r2SCAN + spin-orbit coupling gives HfCoRhSn (space group F$\bar{4}$3m) a spin magnetization μ₀M of 0.36 T.

r2SCAN + spin-orbit coupling predicts that ZrFeCo (space group Imma) has a spin magnetization μ₀M of 0.75 T.

r2SCAN + spin-orbit coupling predicts that CoPt$_2$ (space group Cm) has a spin magnetization μ₀M of 0.78 T.

r2SCAN + spin-orbit coupling gives Fe$_2$NiCu (space group Pmmm) a spin magnetization μ₀M of 1.63 T.

r2SCAN + spin-orbit coupling gives Li$_4$MnPtO$_6$ (space group C2) a spin magnetization μ₀M of 0.33 T.

r2SCAN + spin-orbit coupling predicts that Mn$_2$FeNi (space group I$\bar{4}$m2) has a spin magnetization μ₀M of 0.67 T.

r2SCAN + spin-orbit coupling gives Mn$_2$Co$_5$GeB$_2$ (space group P4/mbm) a spin magnetization μ₀M of 1.15 T.

r2SCAN + spin-orbit coupling gives CoPt$_{12}$In$_3$ (space group P4/mmm) a spin magnetization μ₀M of 0.15 T.

r2SCAN + spin-orbit coupling gives Mn$_3$Ni$_4$Zn (space group R$\bar{3}$m) a spin magnetization μ₀M of 1.76 T.

r2SCAN + spin-orbit coupling predicts that CoPd$_3$ (space group P4/mmm) has a spin magnetization μ₀M of 0.63 T. Measurements on CoPd3 (alloy, Fm-3m) find a saturation moment per atom of 0.85 μB (magnetic induction).

r2SCAN + spin-orbit coupling gives V2CrGe6 (space group C222) a spin magnetization μ₀M of 0.18 T.

r2SCAN + spin-orbit coupling predicts that Ni$_2$Pd$_8$Al (space group C2/m) has a spin magnetization μ₀M of 0.25 T.

r2SCAN + spin-orbit coupling gives Zr$_3$Fe$_8$In (space group R3m) a spin magnetization μ₀M of 1.02 T.

r2SCAN + spin-orbit coupling gives ScCo$_4$Al (space group F$\bar{4}$3m) a spin magnetization μ₀M of 0.88 T.

r2SCAN + spin-orbit coupling predicts that NbFe$_2$Ni$_8$ (space group C2/m) has a spin magnetization μ₀M of 0.89 T.

r2SCAN + spin-orbit coupling predicts that Zr$_2$MnRu$_5$B$_2$ (space group P4/mbm) has a spin magnetization μ₀M of 0.22 T.

r2SCAN + spin-orbit coupling predicts that Fe$_3$Co (space group C2/m) has a spin magnetization μ₀M of 2.49 T. As measured, Fe3Co (phase not stated) has a saturation magnetisation of 2.504 T (298 K).

r2SCAN + spin-orbit coupling gives CrNi$_{15}$Al$_4$ (space group P4/mmm) a spin magnetization μ₀M of 0.08 T.

r2SCAN + spin-orbit coupling gives V$_3$Cr$_2$Au (space group P4/mmm) a spin magnetization μ₀M of 0.23 T.

r2SCAN + spin-orbit coupling predicts that MnCo$_3$Si$_4$ (space group R3) has a spin magnetization μ₀M of 0.27 T.

r2SCAN + spin-orbit coupling gives CrFeCo$_2$ (space group P4/mmm) a spin magnetization μ₀M of 0.47 T.

r2SCAN + spin-orbit coupling gives MnCo3B4 (space group Pm) a spin magnetization μ₀M of 0.42 T. Measurements on Co0.75Mn0.25B (alloy, Pnma) find a saturation moment per atom of 0.2646 μB (VSM).

r2SCAN + spin-orbit coupling predicts that La$_2$CoZnN (space group P4/mmm) has a spin magnetization μ₀M of 0.19 T.

r2SCAN + spin-orbit coupling predicts that Co$_3$Ru (space group I4/mmm) has a spin magnetization μ₀M of 1.75 T.